With TPSS, we obtain for K2PtCl6-type rubidium hexachlorotitanate (remark: doubtful) an average electron effective mass of 2.61 m₀. Calculations on lanthanum oxyselenide (La2O2Se) in P-3m1 with Boltzmann equation in PBEsol yield an isotropic average of κph at T = 300 K from the Peierls-Boltzmann equation at the PBEsol level of 10.26 W m-1 K-1. Calculations on MoTeS in F-43m with r²SCAN+D4 (remark: the magnetic order is undecided) yield a magnetic moment per atom of 0.06 μ_B/atom. Calculations on CsCl-type CaTl in Pm-3m (wavelength: 555, thickness: 10) with GGA-PBEsol yield a b* component in CIE L*a*b* color space of -4, a C* value in CIELAB colour space of 11, a flat-surface solar absorptance of 28 %, a T_vis (daylight, 10 nm thick film) of 41 %, a hyperbolic bandwidth of 0.00 eV and a polarization-dependent reflectance difference (555 nm) of 0 points. With r²SCAN, we obtain for Zn(HCO2)2 in Imm2 (remark: without LO-TO splitting) a highest-frequency Γ mode without LO–TO splitting of 3011 1/cm. With r²SCAN+rVV10, from the optical spectrum, we obtain for K3Pd2AuH7 in Pmmm (wavelength: 633, thickness: 10) a plasma frequency of the conduction electrons of 4.89 eV. With HSE06, we obtain for Tl2Te in Fm-3m a cell volume per atom of 41.0 Å3/atom. Measurements on Tl2Te (C2/c) find a volume of 32.68 Å³/atom (293 K, diffraction). With GGA-PBEsol, we obtain for Na4ClF3 in Pm-3m a cell volume per atom of 15.4 Å3/atom.